Calculated properties

Task: estimate the PBEsol+D3(BJ) result for Ba3Bi2 (P-3m1).
Answer: ΔH$_f$ -1.0 eV per atom

Task: estimate the r2SCAN result for Co2Pd (Fd-3m).
Answer: net magnetization 1.4 Bohr magnetons per atom

Q: What does r2SCAN give for Zn$_3$Ru$_2$La$_4$ (C2/m, no. 12)?
A: The perceptual lightness L* is 77, the color coordinate a* is 2, the colour coordinate b* is -1 and the C* value in CIELAB color space is 2.

Task: estimate the vdW-DF3-opt1 result for InAuSc$_2$ (P4/mmm, no. 123).
Answer: calculated E$_g$ 0.0 eV

Task: estimate the r2SCAN+rVV10 result for Fm-3m Al(110) on R-3c LaCuO3(10-14).
Answer: work of separation 4.77 J/m2, d$_{min}$ (film–substrate) 1.75 Å and work function difference (Al minus LaCuO$_3$) -2.00 eV

Task: estimate the r2SCAN+U+rVV10 result for V$_2$O$_2$IBr (Pmm2, no. 25).
Answer: mean Bader charge on vanadium atoms 1.82 e, mean Bader charge on oxygen atoms -1.29 e, mean Bader charge on iodine atoms -0.47 e and mean Bader charge on bromine atoms -0.59 e

Task: estimate the r2SCAN+rVV10 result for PbK$_2$SeS (P2$_1$/m, no. 11).
Answer: electron mass parallel to the b-axis 0.20 mₑ, effective mass m$_n$* for electrons 10° away from [101] 1.6 mₑ and effective mass m$_n$* for electrons 7° away from [10−1] 5.8 mₑ

Q: What does r2SCAN give for SnNbScC (P-6m2, no. 187)?
A: The mean Bader charge on scandium atoms is 1.57 e, the mean Bader charge on niobium atoms is 1.30 e, the mean Bader charge on tin atoms is -0.86 e and the mean Bader charge on carbon atoms is -2.01 e.

Task: estimate the HSE06 + spin-orbit coupling result for holes in SrAl4Sb2O12 (I4/m).
Answer: peak relaxation-time-normalized power factor at 300 K 5.1 ×10¹⁰ W/(m K² s), peak relaxation-time-normalized power factor at 600 K 11 ×10¹⁰ W/(m K² s) and peak relaxation-time-normalized power factor at 900 K 13 ×10¹⁰ W/(m K² s)

Measurements on KNbO3 (perovskite, Amm2) find a bulk modulus of 138 GPa.
Q: What does SevenNet-0 (machine-learned potential) give for potassium niobium oxide (KNbO$_3$) (R-3, no. 148)?
A: The B$_0$ is 65 GPa.

Q: What does r2SCAN+U give for WTiMnO$_6$ (P-31c, no. 163)?
A: The magnitude of m$_s$(Mn) with SOC is 4.28 μ_B.

Task: estimate the r2SCAN result for B2 HgCa.
Answer: ħω_p 6.69 eV, root-mean-square Fermi velocity 9.21 ×10⁵ m/s and electrical resistivity times electron MFP 10.6 ×10⁻¹⁶ Ω m²

Task: estimate the r2SCAN result for ZnMnS2 (P3m1) (at 300 K).
Answer: frequency at 50% cumulative lattice thermal conductivity 52 cm^-1 and frequency at 90% cumulative lattice thermal conductivity 99 cm^-1

In the lab, YKS2 (R-3m) shows a volume of 25.54 Å³/atom (293 K, diffraction).
Task: estimate the CHGNet 0.3.0 (machine-learned potential) result for YKS$_2$ (R-3m, no. 166).
Answer: cell volume per atom 26 Å3/atom

Q: What does HSE06 give for the (11-20) surface plane of BiSnAu (P3m1, no. 156) (10.5 Å slab) (remark: doubtful: it includes the strain energy of another functional's geometry)?
A: The surface energy is 0.4 J/m2.

Q: What does LDA give for GaAgSc (P-6m2, no. 187)?
A: The Debye temperature from elastic wave velocities is 353.1 K.